DFT results

According to r²SCAN+rVV10, the Ta-terminated TaN(0001) (ε-TaN structure)/Ni(111) interface has a work of separation of 5.57 J/m², a work of adhesion (at most twice the metal's surface energy) of 4.94 J/m², a contact angle of 0 degrees and a spacing of 1.87 Å.
At the DFT-HSE06 level, VPdS2 (P-6m2) shows a density of states within about 0.2 eV of the Fermi level of 0.332 states/eV per atom, a mean Fermi velocity of 4.580 10⁵ m/s, a shear modulus (Hill average) of 61.85 GPa, a Young's modulus (Hill average) of 159.3 GPa, an elastic constant C11 of 184.5 GPa and an elastic constant C12 of 59.51 GPa.
According to DFT-r2SCAN, ZnAu2SnS4 (C2/m) has a density of 6.68 g/cm³, an energy above competing phases of 63 meV/atom and a cohesive energy of 3.33 eV/atom.
According to MACE-MPA-0 (machine-learned potential), LaIrNi (Imma) has a lowest optical phonon at the zone centre (negative if imaginary) of 74.13 cm⁻¹.
According to DFT-r2SCAN, Ti6SiN4 (Cmcm) has a nearest neighbours (Ti–N) of 2.01 Å and a nearest neighbours (Ti–Si) of 2.48 Å.
According to DFT-r2SCAN, Tm2Ni2Al (Immm) has a bulk modulus of 104 GPa.
At the DFT-r2SCAN level, Sr2LaAg6 (P6/mmm) (remark: metallic, and in good metals electrons carry most of the heat) shows a bulk over shear modulus of 2.83, a longitudinal sound speed of 3.21 km/s, a transverse sound speed of 1.57 km/s, a mean sound speed of 1.77 km/s, a Debye temperature of 178 K and a minimum lattice thermal conductivity of 0.40 W/(m K).
According to r²SCAN+rVV10 with HSE06 band edges, a vacancy on the Nb sublattice (VNb) in NbSeCl3 (P2/c) has a transition level above valence band (-1/-2) of 1.61 eV and a transition level below conduction band (-1/-2) of 0.20 eV.
According to PET-OMat-S (machine-learned potential), Mn2B2Ga (Cmmm) has a shear modulus (Hill average) of 82.74 GPa, a Young's modulus (Hill average) of 215.4 GPa, a Poisson's ratio (Hill average) of 0.301, a longitudinal speed of sound in a polycrystal of 6.364 km/s, a transverse speed of sound in a polycrystal of 3.394 km/s and an elastic Debye temperature of 536.7 K.
At the DFT-r2SCAN level, Cd3HgZn4Se8 (R3m) shows a mean electron effective mass of 0.08 m_e.
At the DFT-r2SCAN level, cobalt monogermanide (CoGe) (P6/mmm) shows a density of 8.11 g/cm³, an energy above competing phases of 42 meV/atom, a cohesive energy of 4.37 eV/atom and a states at Fermi level of 0.33 per eV per atom. As measured, CoGe (Ni3Sn4 type, C2/m) has a density of 8.24 g/cm³ (pycnometric).
At the r²SCAN+rVV10 level, the RuO2(100) (rutile structure)/Ti(0001) interface shows a spacing of 0.79 Å.
At the r²SCAN+rVV10 level, GdThTe4 (Imm2) shows a volume of 32 Å³/atom.
According to DFT-r2SCAN, the (110) surface of Na5WO4N (Cmc21) (ending in half a plane of Na over N, O, half a plane of Na and NaWO) has a surface energy of 0.7 J/m2.
At the r²SCAN with HSE06 band edges level, an As-on-S antisite defect (AsS) in ZnGaAsS (R3m) (in the growth that favours it most) shows a formation energy with Fermi level at valence band top (charge 0) of 0.58 eV and a formation energy with Fermi level at valence band top (charge -1) of 0.63 eV.
According to DFT-r2SCAN, Ba3Er4O9 (R32) has a highest phonon frequency of 687 cm-1, a highest longitudinal phonon frequency at gamma of 687 cm-1, a mean phonon frequency of 253 cm-1, a Debye temperature of the mean phonon frequency of 485 K, a widest phonon gap of 0 cm-1 and a zero point energy of 47.0 meV/atom.
At the DFT-r2SCAN level, silver aluminum disulfide (AgAlS2) (Pna21) (at 300 K) shows a cubic forces at classical thermal displacements percent of harmonic of 21, a four phonon percent of heat carrying phonons scattering of 22 and a tunnelling percent of conductivity of 17.
At the DFT-r2SCAN level, HoPtAl (Pnma) shows a permittivity at 633 nm (ε1) of -3.1 and a permittivity at 633 nm (ε2) of 15.
According to DFT-r2SCAN, Y3AlC3 (Pnma) has a net magnetic moment of 0.0 μB/atom.
At the r²SCAN + spin-orbit coupling level, MnRhSe4 (P2/m) shows a magnetic anisotropy constant of 0.25 MJ/m³.
According to r²SCAN+rVV10, Ba2ZnUSe5 (Cmc21) has a formation energy of -1.8 eV/atom.
According to DFT-HSE06, ScAgSe2 (P-3m1) has a calculated widest gap near the Fermi level of 1.534 eV and a calculated gap between filled and empty levels of 1.534 eV.
At the r²SCAN+rVV10 with HSE06 band edges level, an Ag-on-Ta antisite defect (AgTa) in Ag3TaS4 (P-43m) (remark: further charges may be stable) shows a transition level above valence band (-2/-3) of 2.31 eV and a transition level below conduction band (-2/-3) of 0.46 eV.
According to DFT-r2SCAN, Sr2Pt2Cu (Immm) has an interband ε2 (0.5 eV) of 20, an interband ε2 (0.75 eV) of 20, an interband ε2 (1 eV) of 26, an interband ε2 (1.25 eV) of 16, an interband ε2 (1.5 eV) of 16 and an interband ε2 (2 eV) of 9.7.
At the DFT-r2SCAN level, Ag4Mg2F9 (C2/c) shows a states at the Fermi level of 0.43 per eV per atom.
According to HSE06 + spin-orbit coupling, electron carriers in RbSb4F13 (I4/m) has a highest power factor over relaxation time (300 K) of 9.4 ×10¹⁰ W/(m K² s), a highest power factor over relaxation time (600 K) of 17 ×10¹⁰ W/(m K² s) and a highest power factor over relaxation time (900 K) of 21 ×10¹⁰ W/(m K² s).
According to DFT-r2SCAN, Mg6Si2NF (Fm-3m) has a volume of 15 Å³/atom.
At the r²SCAN+rVV10 level, BaVSe3 (P21/m) shows a quadrupole coupling size (V) of 9.87 MHz and a highest NQR line (V) of 2.12 MHz.
According to DFT-r2SCAN, BaSiN2 (Cmce) (at 300 K) has a lattice thermal conductivity within one 100 nm grain (a) of 7.3 W/(m K), a lattice thermal conductivity within one 100 nm grain (b) of 2.2 W/(m K) and a lattice thermal conductivity within one 100 nm grain (c) of 6.8 W/(m K).
According to DFT-r2SCAN, K4OsO4 (I4/m) has an electrons per atom (filled shells, K 3p) of 5.9, a band centre from the valence band top (filled shells, K 3p) of -14.04 eV, an electrons per atom (filled shells, Os 5d) of 5.7, a band centre from the valence band top (filled shells, Os 5d) of -3.58 eV, an electrons per atom (filled shells, O 2p) of 5.0 and a band centre from the valence band top (filled shells, O 2p) of -3.33 eV.
According to HSEsol, UO (Fm-3m) has a volume of 14 Å³/atom. Measurements on UO (Fm-3m) find a volume of 14.89 Å³/atom (diffraction).
According to DFT-r2SCAN, Ho2NiGe6 (Amm2) has a plasma frequency of 4.11 eV, a rms Fermi velocity of 7.64 ×10⁵ m/s, a resistivity times mean free path of 23.8 ×10⁻¹⁶ Ω m², a lowest plasma frequency of 2.37 eV, a highest plasma frequency of 4.99 eV and a resistivity times mean free path along best axis of 16.5 ×10⁻¹⁶ Ω m².